Computed values

Q: What does r²SCAN give for W?
A: The density of states within about 0.2 eV of the Fermi energy is 0.402 states/eV per atom and the Fermi velocity averaged over the Fermi surface is 8.567 10⁵ m/s.

Task: estimate the GGA-PBEsol result for orthorhombic Mn3FeB2 in Fmm2 (+2% biaxial strain in the (001) plane).
Answer: density of states within about 0.2 eV of the Fermi energy 1.117 states/eV per atom, energy relative to the unstrained structure 8.663 meV atom⁻¹ and average in-plane stress (σxx + σyy)/2 (tensile > 0) 8.290 GPa

Task: estimate the HSE result for Ti4Pd in I4/mmm.
Answer: density of states within about 0.2 eV of the Fermi energy 0.863 states/eV per atom

Task: estimate the LDA (VWN) result for tetragonal Zr4GeSi in I422 (-1.5% biaxial strain in the (100) plane).
Answer: density of states within about 0.2 eV of the Fermi energy 0.494 states/eV per atom

Task: estimate the r²SCAN result for the (110) face of tetragonal GaAu2Sb in I-42d (9.6 Å film).
Answer: density of states within about 0.2 eV of the Fermi energy 0.418 states/eV per atom

Q: What does LDA give for orthorhombic CuO2F in C2221?
A: The density of states within about 0.2 eV of the Fermi energy is 0.184 states/eV per atom.

Q: What does SG4 give for orthorhombic CuAu5 in Pmmm?
A: The density of states within about 0.2 eV of the Fermi energy is 0.284 states/eV per atom.

Q: What does r2SCAN-L give for Pd (-1.6% uniaxial strain along [111])?
A: The density of states within about 0.2 eV of the Fermi energy is 2.264 states/eV per atom, the Fermi velocity averaged over the Fermi surface is 2.780 10⁵ m/s, the isotropically averaged Drude plasma energy is 7.066 eV, the bare in-plane plasma frequency ωp,ab is 6.922 eV, the c-axis Drude plasma frequency is 7.347 eV and the mean ρ0 × λ over crystal directions is 4.422 10⁻¹⁶ Ω m².
In experiments on unstrained Pd (Fm-3m), the plasma energy is 5.46 eV (Drude fit by eye to infrared optical constants), the plasma energy is 6.5 eV (crystalline, Drude fit) and the plasma energy is 5.67 eV (from infrared Drude fit, optical).

Task: estimate the r²SCAN result for CrPt6Ga in P4/mmm.
Answer: density of states within about 0.2 eV of the Fermi energy 1.048 states/eV per atom, spin polarisation near the Fermi level 41.13 % and maximum site-projected spin moment 3.251 μB

Task: estimate the optB86b-vdW result for BaAl2PtSi in I4mm.
Answer: density of states within about 0.2 eV of the Fermi energy 0.446 states/eV per atom

Q: What does r2SCAN+SOC give for orthorhombic GaB4N4Sb in Imm2?
A: The density of states within about 0.2 eV of the Fermi energy is 0.127 states/eV per atom.

Task: estimate the LAK result for monoclinic Nb2Ta2Ti2C3 in C2/m (+1.5% biaxial strain in the (001) plane, other dimensions held).
Answer: density of states within about 0.2 eV of the Fermi energy 0.441 states/eV per atom

Task: estimate the WC result for tetragonal BiCuAg in I4/mmm.
Answer: density of states within about 0.2 eV of the Fermi energy 0.443 states/eV per atom

Q: What does r²SCAN give for the (10-10) surface of Sc3Pd2Al3Si in P-62m (12.2 Å film)?
A: The density of states within about 0.2 eV of the Fermi energy is 0.472 states/eV per atom.

Q: What does TPSS give for rhombohedral GeSb2Se2Te2 in R-3m?
A: The density of states within about 0.2 eV of the Fermi energy is 0.469 states/eV per atom.

Task: estimate the r²SCAN result for monoclinic Co3Ru2Mn in C2/m.
Answer: density of states within about 0.2 eV of the Fermi energy 0.837 states/eV per atom, spin polarisation near the Fermi level 5.08 % and maximum site-projected spin moment 3.642 μB

Q: What does rVV10 give for cubic Pt3Cr in Pm-3m (on the lattice of CrAu3)?
A: The density of states within about 0.2 eV of the Fermi energy is 1.707 states/eV per atom, the Fermi velocity averaged over the Fermi surface is 2.405 10⁵ m/s, the spin polarisation near the Fermi level is 52.10 % and the maximum site-projected spin moment is 3.216 μB.
As measured, unstrained Pt3Cr (Pm-3m) has an ordered moment of 2.22 μB (for Cr, 300 K, ordered alloy).

Q: What does HSE give for MoSi2-type Au2Al in I4/mmm (-1% biaxial strain in the (001) plane)?
A: The density of states within about 0.2 eV of the Fermi energy is 0.203 states/eV per atom, the Fermi velocity averaged over the Fermi surface is 13.18 10⁵ m/s, the energy relative to the unstrained structure is 1.879 meV atom⁻¹ and the average in-plane stress (σxx + σyy)/2 (tensile > 0) is -1.771 GPa.

Task: estimate the WC result for La3In2Ge4 in C2/m.
Answer: density of states within about 0.2 eV of the Fermi energy 0.449 states/eV per atom

Q: What does MS-PBEl give for orthorhombic InIr2Y2 in Immm (+1.5% biaxial strain in the (100) plane)?
A: The density of states within about 0.2 eV of the Fermi energy is 0.699 states/eV per atom, the energy relative to the unstrained structure is 4.529 meV atom⁻¹ and the average in-plane stress (σxx + σyy)/2 (tensile > 0) is 2.175 GPa.

Task: estimate the LDA result for the (100) face of tetragonal NiIrCaP2 in I-4m2 (3.9 Å film).
Answer: density of states within about 0.2 eV of the Fermi energy 0.667 states/eV per atom

Q: What does r2SCAN+rVV10 give for Co5Pd3 in R3m (at 2.5 GPa)?
A: The density of states within about 0.2 eV of the Fermi energy is 0.828 states/eV per atom, the spin polarisation near the Fermi level is -66.05 % and the maximum site-projected spin moment is 2.151 μB.

Task: estimate the PBEsol+SOC result for rhombohedral SnPb in R-3m (-3% uniaxial strain along [1-100]).
Answer: density of states within about 0.2 eV of the Fermi energy 0.160 states/eV per atom

Q: What does LDA+SOC give for tetragonal AuAg2MnS4 in I-42m (-0.5% biaxial strain in the (001) plane)?
A: The density of states within about 0.2 eV of the Fermi energy is 0.490 states/eV per atom, the maximum site-projected spin moment is 2.251 μB and the maximum absolute m_orb over all atomic sites is 0.054 μB.